{"formula": "L21 InPt2Sc", "xc": "r2SCAN meta-GGA", "remark": "metallic, and in good metals electrons carry most of the heat", "Pugh ratio (K/G)": 5.75, "speed of sound (longitudinal) [km/s]": 3.87, "shear wave velocity [km/s]": 1.45, "average sound speed v_avg [km/s]": 1.65, "T_D [K]": 189, "minimum lattice contribution to the thermal conductivity [W m-1 K-1]": 0.56}
{"formula": "CoB", "sg": "Pnma", "case": "holes", "xc": "r²SCAN with spin–orbit coupling", "remark": "The undoped crystal's own electrons and holes change the coefficient by 10 μV/K or more up to 10²¹ per cm³ at 300 K, up to 10²¹ at 600 K and up to 10²¹ at 900 K, and the second set's often at heavier doping and lower temperature too. Those values, of which some even have their sign reversed, hang on the overlap, and on giving electrons and holes the same relaxation time. r2SCAN can close a real gap. HSE06 gives these bands a gap of 0.11 eV", "absolute Seebeck coefficient S(T = 300 K) at doping level N = 1e+18 cm⁻³ [uV/K]": 4, "absolute Seebeck coefficient S(T = 300 K) at doping level N = 1e+19 cm⁻³ [uV/K]": 6, "absolute Seebeck coefficient S(T = 300 K) at doping level N = 1e+20 cm⁻³ [uV/K]": 29, "absolute Seebeck coefficient S(T = 300 K) at doping level N = 1e+21 cm⁻³ [uV/K]": 96}
{"formula": "AsS2Sb2 (20-1)", "sg": "C2/m, monoclinic", "xc": "r²SCAN+rVV10", "surface IP [eV]": 4.51}
{"formula": "Li3N", "sg": "P6/mmm, hexagonal", "case": "+2.4% biaxial strain in the (0001) plane, other dimensions held", "xc": "GW (G0W0@PBE)", "theoretical band-gap energy [eV]": 1.66, "lab value": "unstrained Li3N (hexagonal alpha-Li3N, P6/mmm): band gap 2.18 eV (single crystal, optical measurement)"}
{"formula": "Cr3O14P4", "sg": "P-1, triclinic", "xc": "r²SCAN+U", "minimum P–O interatomic distance [angstrom]": 1.48, "minimum Cr–O interatomic distance [angstrom]": 1.94}
{"formula": "C7H14MnO12", "sg": "P-1, triclinic", "xc": "HSE06 hybrid DFT", "size of the largest magnetic moment inside any manganese atomic sphere [μ_B]": 4.25}
{"formula": "Zr3SnO8", "sg": "I-42m", "case": "electrons", "xc": "r²SCAN with spin–orbit coupling", "absolute Seebeck coefficient S(T = 600 K) at doping level N = 1e+18 cm⁻³ [uV/K]": -699, "absolute Seebeck coefficient S(T = 600 K) at doping level N = 1e+19 cm⁻³ [uV/K]": -502, "absolute Seebeck coefficient S(T = 600 K) at doping level N = 1e+20 cm⁻³ [uV/K]": -314, "absolute Seebeck coefficient S(T = 600 K) at doping level N = 1e+21 cm⁻³ [uV/K]": -161}
{"formula": "LiS2Sb", "sg": "C2/c, monoclinic", "xc": "r2SCAN meta-GGA", "avg. Bader charge (Li) [e]": 0.91, "avg. Bader charge (Sb) [e]": 1.27, "avg. Bader charge (S) [e]": -1.09}
{"formula": "Ga3Zr2", "sg": "Fdd2, orthorhombic", "xc": "r2SCAN meta-GGA", "shear modulus μ [GPa]": 74.7, "Young's modulus [GPa]": 186, "ν": 0.25, "calculated density [g/cm³]": 7.25, "bulk modulus of elasticity [GPa]": 122, "A_U": 0.07}
{"formula": "Ba2ClGaO3", "sg": "P4/nmm, tetragonal", "xc": "DFT (PBEsol)", "remark": "without LO-TO splitting", "ω_max(Γ) [cm-1]": 590}
{"formula": "I4_1/amd NbBO4(100) on a P6_3/mmc MoTe2(0001) substrate", "xc": "r²SCAN+rVV10 with HSE06 band edges", "valence band offset of NbBO4 with respect to MoTe2 [eV]": -3.64, "conduction band offset of NbBO4 with respect to MoTe2 [eV]": -0.545}
{"formula": "LaMoO4F", "sg": "C2/m", "case": "N substituting for O (site 1 of 3), 1 in 16", "xc": "r2SCAN meta-GGA", "net μ_spin per cell [μ_B]": 1, "largest atomic spin magnetic moment [μ_B]": 0.563}
{"formula": "Cr2O6SbSc", "sg": "R3, rhombohedral", "xc": "DFT-LDA", "remark": "not the ground state", "largest atomic spin magnetic moment [μ_B]": 2.983}
{"formula": "BaBr6Pu", "sg": "R-3, rhombohedral", "xc": "r²SCAN+U", "magnitude of the spin contribution to the plutonium magnetic moment in the presence of SOC [μ_B]": 3.84, "total spin moment (SOC included) [μB per formula unit]": 3.86}
{"formula": "Fe3Ge2 (0001)", "sg": "P-6m2, hexagonal", "xc": "r2SCAN meta-GGA", "E_surf [J m⁻²]": 1.47}
{"formula": "orthorhombic CaO3Zr", "sg": "Pnma, orthorhombic", "xc": "DFT (PBEsol)", "lowest optical phonon frequency at Γ (imaginary shown as negative) [cm-1]": 86.84, "average ε_∞": 4.679, "isotropically averaged refractive index n(λ → ∞)": 2.163, "lab value": "refractive index 2.05 (orthorhombic perovskite, at 589 nm, least principal value)"}